Crystal & Space group & System & Method & Remark & Result & experimental value \\
\hline
Ca$_4$IrO$_6$ & R$\bar{3}$c, rhombohedral & - & r2SCAN & - & orientation-averaged linear expansion coefficient α(300 K) 12.7 ppm/K; mean CLTE, 300 K to 1000 K 14.1 ppm/K; fully quasi-harmonic thermal expansion coefficient at room temperature 13.6 ppm/K; thermodynamic Gruneisen parameter (300 K) 1.63; thermal pressure coefficient at room temperature 4.4 MPa/K; ZPE-induced relative change in equilibrium volume 0.85 % of volume & - \\
AgRu(PO4)2 & C2/m & - & r2SCAN & - & phonon free energy at 50 K 86 meV/atom; phonon free energy at 100 K 84 meV/atom; phonon free energy at 200 K 75 meV/atom; phonon free energy at 298 K 60 meV/atom; phonon free energy at 600 K -18 meV/atom; phonon free energy at 1000 K -175 meV/atom & - \\
Hg$_3$SeS$_2$ & Cc, monoclinic & n-type conduction & r²SCAN + spin-orbit coupling & The undoped crystal's own electrons and holes change the coefficient by 10 μV/K or more up to 10¹⁸ per cm³ at 300 K, up to 10¹⁹ at 600 K and up to 10¹⁹ at 900 K, and the second set's often at heavier doping and lower temperature too. Those values hang on the overlap, and on giving electrons and holes the same relaxation time. r2SCAN can close a real gap & S (300 K, doping 1e+18 cm⁻³) -56 μV/K; S (300 K, doping 1e+19 cm⁻³) -52 μV/K & - \\
Eu$_6$CrSi$_2$S$_{14}$ & P3, trigonal & - & r2SCAN & - & principal EFG component V$_{zz}$ at the Cr site 0.49 ×10²¹ V/m²; asymmetry parameter η of the Cr EFG tensor 0.00; abs(C$_Q$) for Cr 1.77 MHz; highest ν$_{NQR}$(Cr) 0.885 MHz & - \\
Ni$_2$AsTe$_2$ (2L) & - & - & r²SCAN+rVV10 & this method failed a lab check: work of separation & interlayer separation energy 0.378 J/m2 & - \\
monolayer SnSe on TiN(100) & - & - & r²SCAN+rVV10 & the sheet didn't stay whole & unrelaxed work of separation W$_{sep}$ 1.016 J/m2; height of the monolayer above the substrate surface 2.829 Å; contact work function 2.827 eV; E$_{vac}$(with sheet) − E$_{vac}$(without sheet) 0.496 eV & - \\
junction between CdTe and Hg$_{0.0625}$Zn$_{0.0625}$Cd$_{0.875}$Te, strained to CdTe (001) & - & - & HSE06 + spin-orbit coupling & - & conduction band offset E$_c$(Hg$_{0.0625}$Zn$_{0.0625}$Cd$_{0.875}$Te) − E$_c$(CdTe) -0.079 eV; valence band offset E$_v$(CdTe) − E$_v$(Hg$_{0.0625}$Zn$_{0.0625}$Cd$_{0.875}$Te) -0.050 eV; theoretical bandgap of CdTe 1.266 eV; theoretical bandgap of Hg$_{0.0625}$Zn$_{0.0625}$Cd$_{0.875}$Te 1.137 eV & - \\
SrAg$_4$In$_6$ & P$\bar{6}$m2, hexagonal & - & r2SCAN & - & mean Bader charge on strontium atoms 1.43 e; mean Bader charge on silver atoms -0.54 e; mean Bader charge on indium atoms 0.12 e & - \\
KH$_3$Se$_2$O$_8$ & P2$_1$/c, monoclinic & H vacancy (VH), position 4e, fractional coordinates 0.23, 0.57, 0.5, with the crystal's decomposition phases as atomic reservoirs & r²SCAN with HSE06 band edges & - & formation energy with the Fermi level at midgap 0.19 eV & - \\
baddeleyite titanium dioxide & - & - & r2SCAN & - & pressure coefficient dω/dp of the highest optical phonon 3.6 cm-1/GPa; Grüneisen parameter of the highest-frequency mode 0.79; incompressibility 177 GPa & bulk modulus = 290 GPa (powder, high-pressure X-ray diffraction) \\
iridium trioxide & R$\bar{3}$c, rhombohedral & (10$\bar{1}$0) facet, terminated by half a plane of IrO$_3$ over IrO$_{2.5}$ (out of IrO$_3$) and IrO$_3$ & r2SCAN & - & E$_{vac}$ − E$_F$ 6.53 eV & - \\
Au$_2$ZnSiSe$_4$ & Pmn2$_1$, orthorhombic & uniaxially strained by -3% along [001], zero transverse strain & PBEsol & - & effective mass of electrons 0.21 mₑ & - \\
ordered Hf$_2$FeAs$_{0.5}$P$_{0.5}$ & Pm, monoclinic & - & r2SCAN & - & net spin moment 0.00 Bohr magnetons per atom & - \\
Mg$_3$Ga$_2$Se$_6$ & R3, rhombohedral & - & r²SCAN+rVV10 and r²SCAN & signs depend on the cell's orientation & e11 coefficient -0.08 C/m2; e14 coefficient 0.01 C/m2; e15 coefficient -0.15 C/m2; e22 coefficient 0.00 C/m2; e31 coefficient -0.17 C/m2; e33 coefficient 0.11 C/m2 & - \\
TiMoC$_2$ & R3m, rhombohedral & (02$\bar{2}$1) facet & r2SCAN & - & surface energy σ 3.23 J/m2 & - \\
Ba2CaFeMo2O9 & Pc & - & r2SCAN & - & net spin moment 0.00 Bohr magnetons per atom & - \\
SrCuGaF$_6$ & C2, monoclinic & - & r2SCAN & without LO-TO splitting & maximum zone-center phonon frequency (no LO-TO splitting) 537 cm^-1 & - \\
ordered CdSiAs$_{0.5}$P$_{1.5}$ & C2, monoclinic & - & r2SCAN & - & C$_{11}$ 130 GPa; C$_{12}$ 61.9 GPa; C$_{13}$ 42.2 GPa; C$_{22}$ 121 GPa; C$_{23}$ 58.1 GPa; C$_{33}$ 138 GPa & - \\
NaHoP$_4$O$_{12}$ & P2$_1$/c, monoclinic & - & r2SCAN & - & mean Bader charge on sodium atoms 0.91 e; mean Bader charge on holmium atoms 2.38 e; mean Bader charge on phosphorus atoms 3.88 e; mean Bader charge on oxygen atoms -1.57 e & - \\
B1 lithium fluoride & - & - & r²SCANh & - & ω$_{TO}$(Γ) 322 cm^-1 & zone-centre TO phonon = 307 cm⁻¹ (cubic) \\
Ca$_2$YW$_2$O$_8$(AsO$_4$) & I4$_1$/a, tetragonal & - & r²SCAN + spin-orbit coupling & - & valence-band spin splitting Δ$_v$ 0.00 meV; valence-band spin-splitting coefficient α 0.00 eV Å; spin-splitting energy ΔE (CB) 0.00 meV; coefficient α of the linear-in-k spin splitting in the conduction band 0.00 eV Å & - \\
Sc$_3$SbTe$_2$ & Immm, orthorhombic & - & r²SCAN+rVV10 & - & density of states at the Fermi level 0.62 per eV per atom & - \\
Pd$_3$Al$_2$ & I4/mmm, tetragonal & - & r2SCAN & - & C$_{11}$ 200 GPa; C$_{12}$ 168 GPa; C$_{13}$ 138 GPa; C$_{33}$ 236 GPa; C$_{44}$ 85.9 GPa; C$_{66}$ 88.4 GPa & - \\
La$_6$ZnAl$_5$ & Cmmm, orthorhombic & - & r2SCAN & - & unscreened plasma energy of the conduction electrons 2.91 eV; smallest eigenvalue of the unscreened plasma frequency tensor 2.80 eV; lowest plasmon energy 11.93 eV; negative of the ratio of the real to the imaginary part of the permittivity at 633 nm 0.08; opaque-surface solar absorptance α$_{sol}$ 39 %; luminous transmittance T$_{lum}$ for a 10 nm thin film 17 % & - \\
Ba2TaMoO6 & Fm-3m & - & r²SCAN+U & - & maximum spin moment within an atomic sphere 1.68 μ_B & - \\
ordered MgSe$_{0.5}$S$_{0.5}$ & P$\bar{4}$m2, tetragonal & - & r²SCAN + spin-orbit coupling & - & r2SCAN+SOC band gap 3.38 eV & - \\
Y$_4$Pt$_3$Zn & Pmm2, orthorhombic & - & r2SCAN & - & Im ε$_{inter}$ at ħω = 0.5 eV 83; Im ε$_{inter}$ at ħω = 0.75 eV 56; Im ε$_{inter}$ at ħω = 1 eV 36; Im ε$_{inter}$ at ħω = 1.25 eV 29; Im ε$_{inter}$ at ħω = 1.5 eV 20; Im ε$_{inter}$ at ħω = 2 eV 8.8 & - \\
TiN contact, (111) face, on the (0001) face of 4H-SiC, with platinum on titanium sites at the interface & - & 0.76×10¹⁴ cm⁻² & r2SCAN & an idealized interface; this method failed its lab check on Si and Ge & change in n-type Schottky barrier height (doped − undoped) -0.09 eV & - \\
Sm$_4$Co$_3$Ga$_{16}$ & P4/mmm, tetragonal & - & r2SCAN & - & crystallographic density D$_x$ 7.78 g/cm^3; signed distance to the hull of all other phases (positive above) -4 meV/atom; N(E$_F$) 0.17 per eV per atom & - \\
Sn$_2$Bi$_2$Te$_5$ & P$\bar{3}$m1, trigonal & - & LDA & - & lowest optical phonon frequency at Γ (imaginary shown as negative) 27.93 cm^-1 & - \\
La6RuBr10 & P-1 & - & r²SCAN+rVV10 & - & hole mass m$_h$ at 18 degrees from [111] 1.2 mₑ; hole mass m$_h$ at 11 degrees from [1$\bar{1}$0] 2.0 mₑ; effective mass of holes at 20° to the c-axis 6.4 mₑ & - \\
Ti$_4$AuC$_2$S & P$\bar{6}$m2, hexagonal & - & r2SCAN & - & Im ε$_{inter}$ at ħω = 3 eV 12; Im ε$_{inter}$ at ħω = 5 eV 11 & - \\